Simulation summary

We ran r2SCAN+U on Fe2Cs3F9 [P63/mmc] and found that its shear modulus of elasticity is 12.0 GPa, its modulus of elasticity is 31.1 GPa, its Poisson ratio (ν) is 0.29, its crystal density is 4.40 g/cm³, its bulk modulus of elasticity is 24.1 GPa and its universal anisotropy factor AU is 0.08.
We ran HSE06 + SOC on free holes in ZrBiO4 [P-1] and found that its S (300 K, doping 1e+18 cm⁻³) is 712 uV/K, its S (300 K, doping 1e+19 cm⁻³) is 514 uV/K, its S (300 K, doping 1e+20 cm⁻³) is 320 uV/K and its S (300 K, doping 1e+21 cm⁻³) is 132 uV/K.
When Mg2Sc5 [I4/mmm] is calculated with DFT-r2SCAN, the incompressibility is 51 GPa.
We ran DFT-PBEsol on In3Ga2N5 [R3m] and found that its atomic volume is 13.8 Å³ per atom.
We ran r2SCAN+U+rVV10 on Fe2CoTlCl8 [P-1] and found that its minimum Fe–Cl interatomic distance is 2.22 Å, its minimum Co–Cl interatomic distance is 2.40 Å and its minimum Tl–Cl interatomic distance is 3.21 Å.
When Si12C11 [C222] is calculated with DD-r2SCANH, the theoretical energy gap is 1.90 eV.
When WTa4SnO14 [Cc] (spin-paired calculation) is calculated with r2SCAN+rVV10, the atomic volume is 12.3 Å³ per atom.
Experiment gives TaB2 (P6/mmm) a volume of 8.90 Å³/atom (diffraction). We ran r2SCAN+SOC on hexagonal TaB2 and found that its atomic volume is 9.1 Å³ per atom.
We ran DFT-HSE06 on CuSbF5 [C2/c] and found that its theoretical energy gap is 4.52 eV.
We ran DFT-HSE06 on Cd2GeCl6 [P-31m] and found that its theoretical Eg (direct) is 4.40 eV and its theoretical fundamental gap including spin–orbit effects is 4.00 eV.
When Hf5N4Te4 [P2/m] is calculated with DFT-PBEsol, the shear modulus of elasticity is 52 GPa and the modulus of elasticity is 134 GPa.
We ran r2SCAN+rVV10 on the AgSb3(10-11) surface [R-3m] (remark: perhaps lowered by a distortion) and found that its surface energy σ is 0.59 J/m².